According to r²SCAN+rVV10, copper niobium selenide (110)/yttrium scandate (001) has a shortest distance across of 1.89 Å.

According to r²SCAN, raspite-type lead tungstate has a computed least direct gap of 3.14 eV and a computed band gap with spin-orbit coupling of 2.98 eV. When PbWO4 (P21/c) is measured, the optical gap is 3.75 eV (6 K, exciton band from reflectance with Kramers-Kronig analysis).